MACE-MPA-0 (machine-learned potential) gives LiBiF$_4$ (space group I4$_1$/a, tetragonal) a volume of 13.6 Å³ per atom. In experiments on LiBiF4 (I41/a), the volume is 13.25 Å³/atom (diffraction).
r²SCAN predicts that BiGeF$_5$ (space group P1, triclinic) has an electron Frohlich coupling of 6.09, a hole Frohlich coupling of 9.69 and a mean longitudinal polar phonon of 45 meV.
HSE predicts that Cl on O's site in amorphous La2O3 (remark: this method failed its lab check; a learned potential made the glass; the carrier often lies away from the defect) has a standard deviation over sites of the transition level above valence band (+1/0) of 0.15 eV and a standard deviation over sites of the transition level above valence band (0/-1) of 0.05 eV.
BEEF-vdW gives VNb$_2$ (space group I4/mmm, tetragonal) (at the lattice parameters of VMo$_2$) a density of states within about 0.2 eV of the Fermi level of 1.431 states/eV per atom and a mean Fermi velocity of 4.243 10⁵ m/s.
r²SCAN gives Li$_2$HgPdF$_8$ (space group Cmmm, orthorhombic) a distance to the next valence band of 0.65 eV.
r²SCAN gives WIr/O-terminated diamond(001) an interface energy of -0.28 J/m².
r²SCAN gives SrZnIn$_2$ (space group Cmcm, orthorhombic) a resistivity times mean free path along worst axis of 34.5 ×10⁻¹⁶ Ω m².
r2SCAN+U gives K2MoF5 (space group C2/c) a field gradient Vzz (K) of 1.80 ×10²¹ V/m², a field gradient's asymmetry (K) of 0.27, a quadrupole coupling size (K) of 2.63 MHz, a highest NQR line (K) of 1.33 MHz, a field gradient Vzz (Mo) of 8.91 ×10²¹ V/m² and a field gradient's asymmetry (Mo) of 0.28.